[r2SCAN+rVV10] Sr3GeP4 (#62): field gradient Vzz (Ge) = -7.26 ×10²¹ V/m², field gradient's asymmetry (Ge) = 0.88, quadrupole coupling size (Ge) = 34.4 MHz, highest NQR line (Ge) = 5.36 MHz
[DFT-r2SCAN] Sc3ZrSn2N2 (P3m1): lattice constant a = 3.290 Å, lattice constant c = 14.51 Å
[DFT-r2SCAN] CaYAg2 (P4/mmm): bulk modulus = 51 GPa
[DFT-r2SCAN] AuInO2 (gold indium oxide) (#194): gap slope with pressure = 10.2 meV/GPa, theoretical gap slope with log volume = -1.34 eV, theoretical least direct gap slope with log volume = -3.49 eV, hydrostatic bulk modulus = 132 GPa
[rev-vdW-DF2] SnBrF (#129): net moment = 0.00 μB per atom
[SevenNet-l3i5 (machine-learned potential)] Zr6NiIn2 (P-62m): bulk modulus = 94 GPa
[DFT-r2SCAN] Sc-Co-In compound Sc2CoIn (#123): field gradient Vzz (Sc) = 0.75 ×10²¹ V/m², field gradient's asymmetry (Sc) = 0.00, quadrupole coupling size (Sc) = 3.96 MHz, highest NQR line (Sc) = 0.849 MHz, field gradient Vzz (Co) = 3.12 ×10²¹ V/m², field gradient's asymmetry (Co) = 0.00
[DFT-r2SCAN] Ti3Ir2Ge3 (P-62m) (remark: metallic, and in good metals electrons carry most of the heat): bulk over shear modulus = 1.89, longitudinal sound speed = 5.35 km/s, transverse sound speed = 2.98 km/s, mean sound speed = 3.32 km/s, Debye temperature = 393 K, minimum lattice thermal conductivity = 1.0 W/(m K)
[DFT-r2SCAN] Ta-Nb compound Ta3Nb4 (#139): electrons per atom (filled shells, Ta 5d) = 3.9, band centre from the Fermi level (filled shells, Ta 5d) = -1.64 eV, electrons per atom (filled shells, Nb 4d) = 4.3, band centre from the Fermi level (filled shells, Nb 4d) = -1.68 eV
[r2SCAN+rVV10] La2MgZnTe5 (lanthanum magnesium zinc telluride) (#36): field gradient Vzz (Mg) = 0.24 ×10²¹ V/m², field gradient's asymmetry (Mg) = 0.86, quadrupole coupling size (Mg) = 1.15 MHz, highest NQR line (Mg) = 0.312 MHz, field gradient Vzz (Zn) = 3.72 ×10²¹ V/m², field gradient's asymmetry (Zn) = 0.08
[r2SCAN+rVV10] RbLiUSe3 (rubidium lithium uranium selenide) (#63): electron density of states mass = 7.9 m_e, effective density of conduction states at 300 K = 5.6e+20 per cm³, distance to the next conduction band of its spin = 0.00 eV, hole mass = 7.7 m_e, hole density of states mass = 8.0 m_e, effective density of valence states at 300 K = 5.7e+20 per cm³
[r2SCAN+rVV10] amorphous Si94La6 oxynitride with 48% N (remark: a learned potential made the glass): density = 3.083 g/cm³, Young's modulus = 153.696 GPa, mean coordination of the cations = 4.132, mean bond length = 1.764 Å, formation energy = -2.005 eV/atom
[r2SCAN+rVV10] Cs2Mn3S4 (cesium manganese sulfide) (#21): volume = 25.6 Å³ per atom [experiment: Cs2Mn3S4 (Ibam): volume = 26.86 Å³/atom (diffraction)]
[r2SCAN+rVV10] K3TlPr4Te8 (potassium thallium praseodymium telluride) (#166): volume = 37.3 Å³ per atom
[DFT-r2SCAN] Al4La17Si9N33 (#216): gap slope with pressure = 20.6 meV/GPa, theoretical gap slope with log volume = -3.02 eV, theoretical least direct gap slope with log volume = -3.02 eV, hydrostatic bulk modulus = 146 GPa
[r2SCAN+SOC] ZrPdSi (zirconium palladium silicide) (#62), Ge dopant on a Si site, 1 in 8: theoretical gap between filled and empty levels = 0.000 eV
[DFT-r2SCAN] Hf4SiAs (P4/mcc): unscreened plasma energy of free electrons = 3.80 eV, least unscreened plasma energy over polarisations = 2.28 eV, lowest plasmon = 18.91 eV, sunlight absorbed by an opaque piece = 46 %, daylight through a 10 nm film = 23 %, width of hyperbolic range = 0.00 eV
[DFT-r2SCAN] Mn3FeRh2As3 (manganese iron rhodium arsenide) (#38): net moment = 1.03 μB per atom
[DFT-r2SCAN] Ti-Mn-Pd compound Ti4MnPd3 (#123): mean field temperature = 475 K, Curie Weiss temperature = 475 K, magnon bandwidth = 557 meV
[r2SCAN+rVV10] Rb3AgU2Se6 (rubidium silver uranium selenide) (#12): mean Bader charge (Rb) = 0.79 e, mean Bader charge (Ag) = 0.43 e, mean Bader charge (U) = 1.98 e, mean Bader charge (Se) = -1.12 e
[DFT-r2SCAN] Be2Ge2As3P (#5), neutral P-site vacancy, P-rich: unrelaxed formation energy = 3.46 eV, change of net moment = 1 μB
[r2SCAN+U] cubic perovskite NiKF3: isotropic shear modulus = 46.1 GPa, isotropic Young's modulus = 117 GPa, isotropic Poisson's ratio = 0.272, elastic constant C11 = 165 GPa, elastic constant C12 = 46.3 GPa, elastic constant C13 = 46.3 GPa [experiment: shear modulus = 45.6 GPa (cubic perovskite, 298 K, Hill average of measured single-crystal elastic constants, ultrasonic pulse), Poisson's ratio = 0.273 (perovskite, 298 K, Hill average of measured single-crystal constants, ultrasonic pulse)]
[r2SCAN+SOC] Bi2Se3 (C2/m), holes (remark: The undoped crystal's own electrons and holes change the coefficient by 10 μV/K or more up to 10¹⁹ per cm³ at 600 K and up to 10²⁰ at 900 K, and the second set's often at heavier doping and lower temperature too. Those values, of which some even have their sign reversed, hang on the gap, and on giving electrons and holes the same relaxation time. r2SCAN usually makes a gap too narrow. HSE06 gives these bands a gap of 0.57 eV): highest power factor over relaxation time (300 K) = 14 ×10¹⁰ W/(m K² s), highest power factor over relaxation time (600 K) = 34 ×10¹⁰ W/(m K² s), highest power factor over relaxation time (900 K) = 48 ×10¹⁰ W/(m K² s)
[r2SCAN+SOC] alpha-Ge: valence split off energy = 0.29 eV, valence spin splitting = 0.00 meV, valence spin splitting coefficient α = 0.00 eV Å, conduction spin splitting = 0.00 meV, conduction spin splitting coefficient α = 0.00 eV Å
[DFT-r2SCAN] Nb-Rh-Au compound Nb2RhAu2 (#71): volume = 16.6 Å³ per atom
[DFT-HSE06] Cu-Rh-Al compound CuRh5Al9 (#146), at 9 GPa: theoretical band gap = 0.00 eV
[r2SCAN+DMFT at 600 K with a fixed double counting] Fe-Pt-Cu compound Fe3Pt4Cu (#123): magnetic ions' share of the states at the poorer edge of the gap by DMFT, taken as 0 if there is no gap or a wide band sets it = 0.00 %
[DFT-r2SCAN] AcSCl (F-43m): volume = 29.3 Å³ per atom
[DFT-HSE06] Li2AgSbBr6 (R3): theoretical band gap = 3.20 eV
[DFT-r2SCAN] Sr3Pd2O6 (strontium palladium oxide) (#15): rms displacement at 298 K (O, a) = 0.081 Å, rms displacement at 298 K (O, b) = 0.091 Å, rms displacement at 298 K (O, c) = 0.078 Å
[r2SCAN+rVV10 with HSE06 band edges] SnSb2Te4/InSe bilayer: electron barrier from the lower sheet into the upper = -0.377 eV
[DFT-HSE06] pyrite-type ZnSe2 (Pa-3): lattice thermal conductivity along a at 300 K by the Boltzmann equation in HSE06 = 1.49 W/(m K), lattice thermal conductivity along b at 300 K by the Boltzmann equation in HSE06 = 1.49 W/(m K), lattice thermal conductivity along c at 300 K by the Boltzmann equation in HSE06 = 1.49 W/(m K), free path beyond which half of the heat is carried at 300 K by the Boltzmann equation in HSE06 = 12.1 nm, mean lattice thermal conductivity with one isotope of each element at 300 K by the Boltzmann equation in HSE06 = 1.50 W/(m K), share of the heat-carrying phonons' scattering that is by four-phonon collisions at 300 K by the Boltzmann equation in HSE06 = 11.7 %